formula & symmetry & lab value & theory & result \\
\hline
PS$_{2}$Sn$_{6}$Te$_{3}$ & C2/m & - & r2SCAN+rVV10 & E$_{hull}$ 71 meV/atom; cohesive energy E$_{c}$ 3.42 eV per atom; electronic DOS g(E$_{F}$) 0.29 per eV per atom; band-structure Sommerfeld coefficient γ$_{band}$ 8.2 mJ/(mol K²); ρ 6.10 g/cm3; energy of formation including the spin-orbit interaction -0.244 eV per atom \\
NiPt$_{6}$W & I4/mmm & - & r²SCAN & E$_{hull}$ 38 meV/atom; cohesive energy E$_{c}$ 6.02 eV per atom; electronic DOS g(E$_{F}$) 0.67 per eV per atom; band-structure Sommerfeld coefficient γ$_{band}$ 12.56 mJ/(mol K²); ρ 19.87 g/cm3; energy of formation including the spin-orbit interaction -0.172 eV per atom \\
Ga$_{2}$Sc$_{6}$Sn & Immm & - & r²SCAN & E$_{hull}$ 42 meV/atom; cohesive energy E$_{c}$ 4.22 eV per atom; electronic DOS g(E$_{F}$) 0.84 per eV per atom; band-structure Sommerfeld coefficient γ$_{band}$ 17.82 mJ/(mol K²); ρ 4.40 g/cm3; energy of formation including the spin-orbit interaction -0.544 eV per atom \\
MoTa$_{5}$W$_{4}$ & P4/mmm & - & r²SCAN & E$_{hull}$ 10 meV/atom; cohesive energy E$_{c}$ 7.85 eV per atom; electronic DOS g(E$_{F}$) 0.74 per eV per atom; band-structure Sommerfeld coefficient γ$_{band}$ 17.6 mJ/(mol K²); ρ 17.19 g/cm3; energy of formation including the spin-orbit interaction -0.118 eV per atom \\
C$_{2}$GaMgMn$_{4}$ & P$\bar{6}$m2 & - & r²SCAN & E$_{hull}$ 28 meV/atom; cohesive energy E$_{c}$ 4.18 eV per atom; electronic DOS g(E$_{F}$) 0.30 per eV per atom; band-structure Sommerfeld coefficient γ$_{band}$ 5.68 mJ/(mol K²); ρ 5.80 g/cm3 \\
Au$_{4}$La$_{3}$Y & P4/mmm & - & r²SCAN & E$_{hull}$ 63 meV/atom; cohesive energy E$_{c}$ 4.55 eV per atom; electronic DOS g(E$_{F}$) 0.74 per eV per atom; band-structure Sommerfeld coefficient γ$_{band}$ 14.00 mJ/(mol K²); ρ 10.4 g/cm3; energy of formation including the spin-orbit interaction -0.872 eV per atom \\
CHf$_{2}$S & R3m & - & r²SCAN & E$_{hull}$ 18 meV/atom; cohesive energy E$_{c}$ 7.29 eV per atom; electronic DOS g(E$_{F}$) 0.08 per eV per atom; band-structure Sommerfeld coefficient γ$_{band}$ 0.80 mJ/(mol K²); ρ 11.22 g/cm3; energy of formation including the spin-orbit interaction -1.469 eV per atom \\
rock-salt LaSb & Fm-3m & cohesive energy = 913 kJ/mol (heats of formation), Sommerfeld coefficient = 0.8 mJ/(mol K²) (NaCl type), formation enthalpy = -261.1 kJ/mol (300 K, direct-reaction isoperibol calorimetry) & r2SCAN+rVV10 & E$_{hull}$ 0.0 meV/atom; cohesive energy E$_{c}$ 5.03 eV per atom; electronic DOS g(E$_{F}$) 0.07 per eV per atom; band-structure Sommerfeld coefficient γ$_{band}$ 0.34 mJ/(mol K²); ρ 6.21 g/cm3; energy of formation including the spin-orbit interaction -1.525 eV per atom \\
LaZr2Zn & P4mm & - & r²SCAN & E$_{hull}$ 108 meV/atom; cohesive energy E$_{c}$ 4.26 eV per atom; electronic DOS g(E$_{F}$) 1.15 per eV per atom; band-structure Sommerfeld coefficient γ$_{band}$ 10.84 mJ/(mol K²); ρ 6.60 g/cm3 \\
MnIr3Al2 & P4/mmm & - & r²SCAN & E$_{hull}$ 15 meV/atom; cohesive energy E$_{c}$ 6.15 eV per atom; electronic DOS g(E$_{F}$) 0.21 per eV per atom; band-structure Sommerfeld coefficient γ$_{band}$ 3.00 mJ/(mol K²); ρ 13.89 g/cm3; energy of formation including the spin-orbit interaction -0.827 eV per atom \\
Mo$_{3}$NbW$_{2}$ & Imma & - & r²SCAN & E$_{hull}$ 25 meV/atom; cohesive energy E$_{c}$ 6.59 eV per atom; electronic DOS g(E$_{F}$) 0.43 per eV per atom; band-structure Sommerfeld coefficient γ$_{band}$ 6.12 mJ/(mol K²); ρ 12.89 g/cm3; energy of formation including the spin-orbit interaction -0.044 eV per atom \\
Cr2CoNi & Pmmm & - & r²SCAN & E$_{hull}$ 142 meV/atom; cohesive energy E$_{c}$ 3.96 eV per atom; electronic DOS g(E$_{F}$) 1.00 per eV per atom; band-structure Sommerfeld coefficient γ$_{band}$ 9.40 mJ/(mol K²); ρ 8.04 g/cm3 \\
Ti2P & Pnma & Ti2P (phase not stated): density = 4.67 g/cm³ (X-ray) & r²SCAN & E$_{hull}$ 0.0 meV/atom; cohesive energy E$_{c}$ 5.42 eV per atom; electronic DOS g(E$_{F}$) 0.80 per eV per atom; band-structure Sommerfeld coefficient γ$_{band}$ 5.64 mJ/(mol K²); ρ 4.77 g/cm3 \\
Sr2NiReO6 & I4/m & - & r²SCAN & E$_{hull}$ 8 meV/atom; cohesive energy E$_{c}$ 5.61 eV per atom; electronic DOS g(E$_{F}$) 0.22 per eV per atom; band-structure Sommerfeld coefficient γ$_{band}$ 5.2 mJ/(mol K²); ρ 7.08 g/cm3; energy of formation including the spin-orbit interaction -2.327 eV per atom \\
BaGa$_{2}$RhZn & P4/mmm & - & r²SCAN & E$_{hull}$ 44 meV/atom; cohesive energy E$_{c}$ 3.47 eV per atom; electronic DOS g(E$_{F}$) 0.65 per eV per atom; band-structure Sommerfeld coefficient γ$_{band}$ 7.70 mJ/(mol K²); ρ 6.53 g/cm3 \\
BeCrNaTe$_{3}$ & Cmcm & - & r2SCAN+rVV10 & E$_{hull}$ 84 meV/atom; cohesive energy E$_{c}$ 3.29 eV per atom; electronic DOS g(E$_{F}$) 0.14 per eV per atom; band-structure Sommerfeld coefficient γ$_{band}$ 2.04 mJ/(mol K²); ρ 5.17 g/cm3; energy of formation including the spin-orbit interaction -0.567 eV per atom \\
CaCu6Sn2 & P4/mmm & - & r²SCAN & E$_{hull}$ 91 meV/atom; cohesive energy E$_{c}$ 3.65 eV per atom; electronic DOS g(E$_{F}$) 0.33 per eV per atom; band-structure Sommerfeld coefficient γ$_{band}$ 6.93 mJ/(mol K²); ρ 7.18 g/cm3; energy of formation including the spin-orbit interaction -0.097 eV per atom \\
NiSb$_{2}$Ti$_{8}$ & C2/m & - & r²SCAN & E$_{hull}$ 79 meV/atom; cohesive energy E$_{c}$ 4.61 eV per atom; electronic DOS g(E$_{F}$) 0.82 per eV per atom; band-structure Sommerfeld coefficient γ$_{band}$ 21.2 mJ/(mol K²); ρ 6.09 g/cm3; energy of formation including the spin-orbit interaction -0.319 eV per atom \\
Al$_{6}$PdY$_{2}$ & P$\bar{3}$m1 & - & r²SCAN & E$_{hull}$ 69 meV/atom; cohesive energy E$_{c}$ 4.35 eV per atom; electronic DOS g(E$_{F}$) 0.41 per eV per atom; band-structure Sommerfeld coefficient γ$_{band}$ 8.73 mJ/(mol K²); ρ 4.34 g/cm3 \\
La$_{4}$P$_{6}$Rh$_{7}$ & Im$\bar{3}$m & - & r²SCAN & E$_{hull}$ 208 meV/atom; cohesive energy E$_{c}$ 5.44 eV per atom; electronic DOS g(E$_{F}$) 0.50 per eV per atom; band-structure Sommerfeld coefficient γ$_{band}$ 20.1 mJ/(mol K²); ρ 8.04 g/cm3 \\
PuRb$_{4}$Se$_{8}$U$_{3}$ & R$\bar{3}$m & - & r2SCAN+rVV10 & E$_{hull}$ 0.0 meV/atom; cohesive energy E$_{c}$ 4.59 eV per atom; electronic DOS g(E$_{F}$) 0.19 per eV per atom; band-structure Sommerfeld coefficient γ$_{band}$ 7.2 mJ/(mol K²); ρ 6.28 g/cm3; energy of formation including the spin-orbit interaction -1.651 eV per atom \\
Ir$_{2}$LaP & Cmcm & - & r²SCAN & E$_{hull}$ 28 meV/atom; cohesive energy E$_{c}$ 6.46 eV per atom; electronic DOS g(E$_{F}$) 0.32 per eV per atom; band-structure Sommerfeld coefficient γ$_{band}$ 3.00 mJ/(mol K²); ρ 12.5 g/cm3; energy of formation including the spin-orbit interaction -1.045 eV per atom \\
Cu$_{2}$MoPt$_{9}$ & P4/mmm & - & r²SCAN & E$_{hull}$ 30 meV/atom; cohesive energy E$_{c}$ 5.57 eV per atom; electronic DOS g(E$_{F}$) 0.97 per eV per atom; band-structure Sommerfeld coefficient γ$_{band}$ 27.4 mJ/(mol K²); ρ 18.66 g/cm3; energy of formation including the spin-orbit interaction -0.179 eV per atom \\
Cu$_{5}$MnZn$_{6}$ & Immm & - & r²SCAN & E$_{hull}$ 30 meV/atom; cohesive energy E$_{c}$ 2.72 eV per atom; electronic DOS g(E$_{F}$) 0.29 per eV per atom; band-structure Sommerfeld coefficient γ$_{band}$ 8.2 mJ/(mol K²); ρ 8.30 g/cm3 \\
Y5Ga6 & Cmmm & - & r²SCAN & E$_{hull}$ 2 meV/atom; cohesive energy E$_{c}$ 4.19 eV per atom; electronic DOS g(E$_{F}$) 0.49 per eV per atom; band-structure Sommerfeld coefficient γ$_{band}$ 12.6 mJ/(mol K²); ρ 5.64 g/cm3 \\
CuIrRh$_{14}$ & Amm2 & - & r²SCAN & E$_{hull}$ 42 meV/atom; cohesive energy E$_{c}$ 5.41 eV per atom; electronic DOS g(E$_{F}$) 1.41 per eV per atom; band-structure Sommerfeld coefficient γ$_{band}$ 53.1 mJ/(mol K²); ρ 12.88 g/cm3; energy of formation including the spin-orbit interaction 0.033 eV per atom \\
GaNiPt$_{6}$ & P4/mmm & - & r²SCAN & E$_{hull}$ 39 meV/atom; cohesive energy E$_{c}$ 5.45 eV per atom; electronic DOS g(E$_{F}$) 0.93 per eV per atom; band-structure Sommerfeld coefficient γ$_{band}$ 17.52 mJ/(mol K²); ρ 18.37 g/cm3; energy of formation including the spin-orbit interaction -0.229 eV per atom \\
Ga$_{2}$Pd$_{7}$Sc & I4/mmm & - & r²SCAN & E$_{hull}$ 49 meV/atom; cohesive energy E$_{c}$ 4.52 eV per atom; electronic DOS g(E$_{F}$) 0.19 per eV per atom; band-structure Sommerfeld coefficient γ$_{band}$ 4.4 mJ/(mol K²); ρ 9.61 g/cm3 \\
Cr$_{2}$Ir$_{3}$Os$_{3}$ & Pm & - & r²SCAN & E$_{hull}$ 54 meV/atom; cohesive energy E$_{c}$ 6.69 eV per atom; electronic DOS g(E$_{F}$) 0.59 per eV per atom; band-structure Sommerfeld coefficient γ$_{band}$ 11.12 mJ/(mol K²); ρ 19.2 g/cm3; energy of formation including the spin-orbit interaction -0.105 eV per atom \\
Ru$_{2}$ScSi$_{2}$ & I4/mmm & - & r²SCAN & E$_{hull}$ 26 meV/atom; cohesive energy E$_{c}$ 6.04 eV per atom; electronic DOS g(E$_{F}$) 0.48 per eV per atom; band-structure Sommerfeld coefficient γ$_{band}$ 5.70 mJ/(mol K²); ρ 6.43 g/cm3 \\
Cu$_{3}$GeS$_{3}$Se & Cm & - & r²SCAN & E$_{hull}$ 3 meV/atom; cohesive energy E$_{c}$ 3.77 eV per atom; electronic DOS g(E$_{F}$) 0.58 per eV per atom; band-structure Sommerfeld coefficient γ$_{band}$ 10.96 mJ/(mol K²); ρ 4.87 g/cm3 \\
CuMo$_{6}$Se$_{6}$ & C2/m & - & r2SCAN+rVV10 & E$_{hull}$ 83 meV/atom; cohesive energy E$_{c}$ 4.77 eV per atom; electronic DOS g(E$_{F}$) 0.38 per eV per atom; band-structure Sommerfeld coefficient γ$_{band}$ 11.7 mJ/(mol K²); ρ 6.79 g/cm3 \\